Calculated properties

formula & symmetry & system & method & remark & result & experimental value \\
\hline
In3AlGa4Sb8 & R3m & - & LDA & - & unit-cell parameter a 8.777 angstrom; c lattice constant 21.57 angstrom; mass per unit volume 5.624 g/cc; mean distance to the closest neighbouring atom 2.655 angstrom & - \\
BiHgK & P3m1 & - & HSE06 with spin-orbit coupling & - & bandgap calculated using HSE06 with SOC 0.72 eV & - \\
Lu4Ga2O & I4/mmm & - & r²SCAN & - & E_hull (compound itself excluded from the hull) 89 meV per atom; density of states at the Fermi level 0.17 per eV per atom & - \\
ceria (CeO2) & - & under biaxial strain of -2% in the (001) plane & SevenNet-0 (machine-learned potential) & - & wavenumber of the lowest-lying optical phonon at the Brillouin zone centre (negative if imaginary) 250.3 1/cm & - \\
Cr4Mn2TeSe7 & R3m & - & r²SCAN & - & mass per unit volume 5.32 g/cc; E_hull (compound itself excluded from the hull) 10 meV per atom; cohesive energy per atom 3.73 eV per atom & - \\
HfSi & - & (001)-oriented film, approximately 8 Å thick, with Pd on the outermost Hf sites & GGA-PBE & - & workfunction 4.76 eV & - \\
wurtzite AlN & P63mc & - & LDA & - & conduction-band effective mass 0.32 mₑ & - \\
YCl & - & nanosheet, double layer, interlayer rotation 180°, Cl at the Y top site & vdW-DF2 & - & binding energy per unit area between the two layers 0.299 J m-2 & - \\
NbTaZr2N4 & P-6m2 & - & r²SCAN & - & incompressibility 297 GPa & - \\
BN & F-43m & under biaxial strain of +0.5% in the (111) plane & GGA-PBEsol & - & conduction-band effective mass 0.38 mₑ & - \\
Pb2SnS2Se & I4/mmm & - & PET-OMat-S (machine-learned potential) & - & arithmetic mean of the Voigt and Reuss shear moduli 23.19 GPa; E_VRH 60.04 GPa; elastic modulus C11 79.63 GPa; elastic modulus C12 51.85 GPa; elastic modulus C13 14.04 GPa; elastic modulus C33 119.1 GPa & - \\
antiperovskite Fe4N & - & - & GGA-PBE & - & spin polarization P of the electric current (P < 0 for minority spin) 37 %; difference in squared plasma frequency (majority spin minus minority spin) 5.2 eV² & - \\
Ni4SrSi4 & I4/m & - & r²SCAN & - & mass per unit volume 5.40 g/cc; E_hull (compound itself excluded from the hull) 4 meV per atom; cohesive energy per atom 4.87 eV per atom; density of states at the Fermi level 0.15 per eV per atom & - \\
BeNaH3 & Cmcm & - & r²SCAN & - & mean atomic volume 14.1 Å³ per atom & - \\
Co8H & R-3m & - & r²SCAN & - & enthalpy of formation 0.03 eV per atom & - \\
FeCoCsO4 & I-4 & transition: Curie & r²SCAN linear response, Monte Carlo & - & Curie temperature from linear response 1581 K & - \\
PdLi & Fd-3m & - & GGA-PBE & - & calculated bandgap 0.00 eV & - \\
zinc blende CuCl & - & - & r²SCAN+rVV10 & - & mass per unit volume 4.36 g/cc; cohesive energy per atom 3.30 eV per atom & density = 4.138 g/cm³ (nantokite, calculated from X-ray cell), cohesive energy = 143 kcal/mol (four-coordinate structure) \\
Tl5Rb2Br7 & Immm & - & r²SCAN+rVV10 & - & enthalpy of formation -1.19 eV per atom & - \\
GaAcO & Cmcm & - & r²SCAN & - & enthalpy of formation -2.23 eV per atom & - \\
MnBaSbF & P4/nmm & - & r²SCAN+rVV10 & - & mass per unit volume 5.72 g/cc; E_hull (compound itself excluded from the hull) -54 meV per atom; cohesive energy per atom 4.44 eV per atom & - \\
Ga2Mg2Se2S3 & P-3m1 & - & DD-RSH-CAM with spin-orbit coupling & - & calculated lowest direct band-to-band transition energy minus band gap in DD-RSH-CAM 0.00 eV & - \\
SnSSe & - & sheet, two layers, turned 180°, Se over Se & revPBE+D3 & - & calculated bandgap 0.80 eV & - \\
SnTa6Sb & Pm-3 & - & PET-OMAD-S (machine-learned potential) & doubtful: the cell and its end members may not have kept one structure & energy relative to the composition-weighted average of Ta3Sb and Ta3Sn in their Pm-3n forms -5.653 meV per atom & - \\
HfEu2O4 & Cmce & - & r²SCAN & - & total magnetic moment per atom 2.00 μB per atom & - \\
Fe3Na2O6 & P-1 & - & r²SCAN+U+rVV10 & - & mass per unit volume 4.11 g/cc; E_hull (compound itself excluded from the hull) 47 meV per atom & - \\
BiSbTe3 & R3m & - & r²SCAN+rVV10 & without LO-TO splitting & highest Γ-point phonon frequency 164 1/cm & BiSbTe3 (alloy, R-3m): highest zone-centre phonon = 155.5 cm⁻¹ (Raman) \\
FeAgRb2Cl6 & R-3m & - & r²SCAN+U+rVV10 & - & mass per unit volume 3.47 g/cc; E_hull (compound itself excluded from the hull) 16 meV per atom & - \\
Mg3SSe2(11-20) & P3m1 & 8.3 Å slab & LDA & - & surface EA 3.60 eV & - \\
Y6OsInSn & Immm & - & r²SCAN & - & mass per unit volume 6.21 g/cc; cohesive energy per atom 4.77 eV per atom; density of states at the Fermi level 0.55 per eV per atom & - \\
CoNbSi & F-43m & - & r²SCAN & - & total magnetic moment per atom 0.00 μB per atom & - \\
BiUTe & P4/nmm & - & r²SCAN & - & mass per unit volume 10.20 g/cc; E_hull (compound itself excluded from the hull) -97 meV per atom; cohesive energy per atom 4.19 eV per atom; density of states at the Fermi level 0.55 per eV per atom & - \\